Laboratory data

| composition | volume of the unit cell, measured |
|---|---|
| Ni3Ti (D0_24, P63/mmc, 16 atoms per cell) | 187.2 Å³, or 11.70 Å³ per atom |
| CaCO3 (calcite, R-3c, hexagonal axes, 30 atoms per cell) | 368.9 Å³, or 12.30 Å³ per atom |
| PbSe (Fm-3m, 8 atoms per cell, powder diffraction file) | 230.1 Å³, or 28.77 Å³ per atom |
| VTeH7C2NO5 (P-1, 34 atoms per cell, 100 K, diffraction) | 340.3 Å³, or 10.01 Å³ per atom |
| K3SbS4 (Cmc21, Z = 4, powder, 295 K, synchrotron X-ray diffraction) | 933 Å³, or 29.16 Å³ per atom |
| PdMg (B2, Pm-3m, 2 atoms per cell) | 30.37 Å³, or 15.19 Å³ per atom |
| La (α, hexagonal, P63/mmc, 4 atoms per cell) | 150.1 Å³, or 37.53 Å³ per atom |
| CoFe2O4 (Fd-3m, Z = 8, powder XRD) | 586.5 Å³, or 10.47 Å³ per atom |